Simulation summary

Compound; Space group; System; Method; Result; measured
LiZr5Te4; I-4; -; r2SCAN+rVV10; formation energy -0.9 eV per atom; -
Zn2AlSbN4; Pmn21; -; DFT (r2SCAN); volume 12 Å³ per atom; -
cubic perovskite SrPdH3; -; temperature: 300; PET-MAD, anharmonic (SCPH), static frequency at 300 K, on a structure that the potential relaxed and DFT didn't; static frequency of the lowest optical mode at Γ at 300 K by SCPH in a learned potential 125 cm⁻¹; -
Li2In3; P4/mmm; -; DFT (r2SCAN); formation energy -0.3 eV per atom; -
CsBiAlF7; P3; -; DFT (r2SCAN); "density 4.63 g/cm³; energy above competing phases 46 meV/atom; cohesive energy 4.46 eV/atom"; -
wurtzite boron phosphide; -; +1% biaxial strain in the (0001) plane; PET-OMAD-S (machine-learned potential); "energy relative to the unstrained cell 3.053 meV/atom; mean in-plane stress, positive in tension 4.138 GPa"; -
Pd; Fm-3m; at 8 GPa; DFT (PBEsol); phonon-limited resistivity at 300 K 7 μΩ cm; Pd (Fm-3m) at ambient pressure: resistivity = 10.8 μΩ cm (293 K)
BeIn2Se4; I-42m; -; DFT (r2SCAN); volume 26 Å³ per atom; -
ZnAlAsSe; R3m; -; a calculation of effective masses (r2SCAN on HSE06's structure, without spin-orbit coupling); "hole mass in the lightest direction 0.40 mₑ; hole mass in the heaviest direction 1.65 mₑ; holes' distance to the next band at their edge 0.00 eV; electrons' least distance to the next band, among the states near their edge 0.93 eV; holes' least distance to the next band, among the states near their edge 0.00 eV; mean mass of the heavier carrier in r2SCAN 0.53 mₑ"; -
Na2Zn2TeO6; C2221; -; the RPA on the volume (on PBEsol's orbitals); volume by the RPA 12.26 Å³ per atom; -
NaCdSb; Pnma; -; DFT (r2SCAN); "density 5.29 g/cm³; cohesive energy 2.01 eV/atom"; -
K3NbTe3Se; Pnma; -; hybrid DFT (HSE06); computed least direct gap 2.01 eV; -
Rb3U4O12; P4mm; -; r2SCAN+U; formation energy -3.1 eV per atom; -
AgCuIn2; P3m1; -; DFT (r2SCAN); formation energy 0.1 eV per atom; -
CuAlSeS; I212121; temperature: 300, bands: hse06, carriers: holes, doping: 19; strained cells' levels (r2SCAN, without spin-orbit coupling); holes' deformation potential 0.6 eV; -
delafossite CuRhO2; R-3m; +1.6% biaxial strain in the (0001) plane, other dimensions held; MACE-MPA-0+D3(BJ) (machine-learned potential); "energy relative to the unstrained cell 4.459 meV/atom; mean in-plane stress, positive in tension 3.717 GPa"; -
calcium carbide (CaC2); I4/mmm; -; DFT (PBEsol); computed band gap 1.0 eV; -
K3Pt2O4; Cmcm; -; DFT (r2SCAN); "density 5.86 g/cm³; energy above competing phases -51 meV/atom; cohesive energy 4.02 eV/atom"; -
ordered Mg0.5Hg0.5Se; I-42d; -; DFT (r2SCAN); magnetic moment 0.0 μB per atom; -
CsLu2BiO6; C2/m; -; hybrid DFT (HSE06); computed least direct gap 3.65 eV; -
TlHoS2; R-3m; temperature: 300, carriers: holes, doping: 19; perturbation theory (PBEsol); electronic permittivity, as AMSET was given it 7.7; -
CaYPt2; Fm-3m; -; DFT (r2SCAN); magnetic moment 0.0 μB per atom; -
Sr2CrMoO6; I4/m; -; r2SCAN+U+rVV10; magnetic moment 0.0 μB per atom; -
Cd2Mn3O8; C2/m; -; a Pourbaix diagram (r2SCAN+U, with tabulated energies of ions and oxides); "largest share of its atoms other than O and H that dissolve or leave as gas at pH 14 from 0.6 to 1.5 V 100 %; volume of the solids with oxygen that it turns into where it is least stable at pH 14 from 0.6 to 1.5 V, over its own 0.0; largest driving force to decompose in water at pH 14 from 0.6 to 1.5 V 0.08 eV per atom"; -